Calculated properties

trigonal LiScB2C2 (space group No. 164) by DFT (r2SCAN) -> magnetization M 0.00 Bohr magnetons per atom
tetragonal MgZrCu2Sn2 (space group No. 115) by DFT (r2SCAN) -> magnetization M 0.00 Bohr magnetons per atom
tetragonal NaSc4Se5 (space group No. 87) by r²SCAN+rVV10 -> magnetization M 0.00 Bohr magnetons per atom
antifluorite Rb2Se by DFT-PBE -> magnetization M 0.00 Bohr magnetons per atom
TlMo2N4 (space group I-4) by DFT (r2SCAN) -> magnetization M 0.00 Bohr magnetons per atom
tetragonal LiNi2B2 (space group No. 141) by DFT (r2SCAN) -> magnetization M 0.00 Bohr magnetons per atom
Ba2MnZn2Sb2O2 (space group I4/mmm) by DFT (r2SCAN) (remark: the magnetic order is undecided) -> magnetization M 0.00 Bohr magnetons per atom
orthorhombic PbBeO2 (space group No. 20) by r²SCAN+rVV10 -> magnetization M 0.00 Bohr magnetons per atom
cubic ThZr3 (space group No. 221) by r²SCAN+rVV10 -> magnetization M 0.00 Bohr magnetons per atom
Hf2InB (space group P63/mmc) by DFT (r2SCAN) -> magnetization M 0.00 Bohr magnetons per atom
tetragonal K2MoBr2Cl4 (space group No. 87) by r²SCAN+U+rVV10 -> magnetization M 0.00 Bohr magnetons per atom
orthorhombic CdHSI (space group No. 31) by optB86b-vdW -> magnetization M 0.00 Bohr magnetons per atom
YGeTaO6 (space group P312) by DFT-PBE -> magnetization M 0.00 Bohr magnetons per atom
half-Heusler VFeSb by DFT (r2SCAN) -> magnetization M 0.00 Bohr magnetons per atom
ScCo2B2 (space group I4/mmm) by DFT-PBE -> magnetization M 0.00 Bohr magnetons per atom
orthorhombic SrMgH4 (space group No. 36) by r²SCANh -> magnetization M 0.00 Bohr magnetons per atom
trigonal Li3Cr3V2S8 (space group No. 164) by DFT (r2SCAN) -> magnetization M 0.56 Bohr magnetons per atom
tetragonal ScNiC (space group No. 131) by DFT (r2SCAN) -> magnetization M 0.00 Bohr magnetons per atom
FeCoRuSi (space group F-43m) by DFT-PBE -> magnetization M 1.17 Bohr magnetons per atom [experiment: saturation moment per atom = 1.2 μB (5 K, isothermal magnetisation)]
tetragonal SrTl2Sn (space group No. 123) by DFT (r2SCAN) -> magnetization M 0.00 Bohr magnetons per atom
tetragonal Fe2Co2N (space group No. 123) by DFT (r2SCAN) -> magnetization M 1.77 Bohr magnetons per atom
hexagonal ZrPtGa (space group No. 190) by DFT-PBE -> magnetization M 0.00 Bohr magnetons per atom
orthorhombic Cu2AlBS4 (space group No. 31) by DFT (r2SCAN) -> magnetization M 0.00 Bohr magnetons per atom
cubic spinel CdIn2O4 by r²SCAN+rVV10 -> magnetization M 0.00 Bohr magnetons per atom